Computed values

Crystal & Space group & Functional & Remark & K/μ & Compressional wave velocity [km s⁻¹] & Shear wave velocity [km s⁻¹] & vm [km s⁻¹] & T_Debye [K] & Lower limit of lattice thermal conductivity [W/m-K] & observed \\
\hline
tetragonal Y5Al2Sb (yttrium aluminum antimonide) & #140 & r²SCAN & metallic, and in good metals electrons carry most of the heat & 2.18 & 4.44 & 2.37 & 2.65 & 262 & 0.56 & - \\
monoclinic ZrCu2Se2S & #12 & r²SCAN & - & 2.29 & 3.97 & 2.08 & 2.33 & 253 & 0.60 & - \\
tetragonal La2NiRh4Ge3 (lanthanum nickel rhodium germanide) & #115 & r²SCAN & metallic, and in good metals electrons carry most of the heat & 3.26 & 4.76 & 2.22 & 2.50 & 283 & 0.74 & - \\
rhombohedral Fe3B7O13Cl & #161 & r²SCAN+U & - & 1.67 & 8.60 & 4.97 & 5.51 & 777 & 2.3 & - \\
triclinic C14H28CuN2O12S2 & #2 & r²SCAN+rVV10 & - & 2.62 & 4.07 & 2.05 & 2.30 & 328 & 1.0 & - \\
tetragonal MgAg5Al2 intermetallic & #139 & r²SCAN & metallic, and in good metals electrons carry most of the heat & 3.28 & 4.32 & 2.01 & 2.26 & 263 & 0.71 & - \\
BaSr2VF8 & P2/m & r²SCAN+U & - & 2.35 & 4.95 & 2.58 & 2.88 & 341 & 0.89 & - \\
orthorhombic Fe4RhPt intermetallic & #65 & r²SCAN & metallic, and in good metals electrons carry most of the heat & 2.54 & 5.26 & 2.67 & 2.99 & 379 & 1.1 & - \\
orthorhombic LaPd2Au intermetallic & #51 & r²SCAN & metallic, and in good metals electrons carry most of the heat & 3.12 & 3.67 & 1.74 & 1.96 & 212 & 0.53 & - \\
orthorhombic CaIn2O4 (calcium indium oxide) & #63 & r²SCAN & - & 2.17 & 6.29 & 3.36 & 3.75 & 480 & 1.3 & - \\
tetragonal Co2YB2C & #139 & r²SCAN & metallic, and in good metals electrons carry most of the heat & 2.20 & 7.03 & 3.74 & 4.18 & 564 & 1.7 & - \\
cubic Ca6Ge2ON & #225 & r²SCAN & metallic, and in good metals electrons carry most of the heat & 1.43 & 6.12 & 3.68 & 4.07 & 437 & 0.97 & - \\
rhombohedral LaYBiTe (lanthanum yttrium bismuth telluride) & #160 & r²SCAN+rVV10 & metallic, and in good metals electrons carry most of the heat & 1.83 & 3.79 & 2.13 & 2.37 & 221 & 0.44 & - \\
ZrNi2 & Fd-3m & r²SCAN & metallic, and in good metals electrons carry most of the heat & 2.22 & 5.87 & 3.12 & 3.48 & 433 & 1.2 & - \\
orthorhombic LaNi5Si2 (lanthanum nickel silicide) & #71 & r²SCAN & metallic, and in good metals electrons carry most of the heat & 2.17 & 5.65 & 3.02 & 3.37 & 418 & 1.1 & - \\
rhombohedral SrBiO3 (strontium bismuth oxide) & #148 & r²SCAN & - & 2.54 & 4.55 & 2.31 & 2.59 & 302 & 0.78 & - \\
monoclinic ScCsP2S7 & #5 & r²SCAN+rVV10 & - & 1.83 & 3.52 & 1.98 & 2.20 & 222 & 0.48 & - \\
Mn2CoSn & Imm2 & r²SCAN & metallic, and in good metals electrons carry most of the heat & 2.40 & 4.47 & 2.31 & 2.59 & 312 & 0.83 & - \\
orthorhombic NiRu5 intermetallic & #38 & r²SCAN & metallic, and in good metals electrons carry most of the heat & 1.93 & 6.71 & 3.71 & 4.14 & 523 & 1.4 & - \\
cubic Lu2ZnO4 (lutetium zinc oxide) & #227 & r²SCAN & - & 2.00 & 5.31 & 2.91 & 3.24 & 406 & 1.1 & - \\
wadsleyite (Mg2SiO4) & Imma & r²SCAN & - & 1.49 & 9.68 & 5.76 & 6.37 & 893 & 2.6 & longitudinal speed of sound 9.69 km/s (wadsleyite), transverse speed of sound 5.596 km/s (β, polycrystal, 298 K, ultrasonic interferometry), Debye temperature 888 K (β-phase, 298 K, from elastic constants, from room-temperature elastic moduli); Mg2SiO4 (Pnma): mean speed of sound 5.553 km/s (measured elastic constants) \\
tetragonal CuAgIn4 intermetallic & #140 & r²SCAN & metallic, and in good metals electrons carry most of the heat & 2.91 & 3.44 & 1.67 & 1.88 & 202 & 0.49 & - \\
monoclinic La3Ir2Ga4 intermetallic & #12 & r²SCAN & metallic, and in good metals electrons carry most of the heat & 2.77 & 3.61 & 1.78 & 2.00 & 211 & 0.50 & - \\
Pd3Bi2Sb & Cmcm & r²SCAN & metallic, and in good metals electrons carry most of the heat & 3.97 & 3.59 & 1.56 & 1.76 & 187 & 0.48 & - \\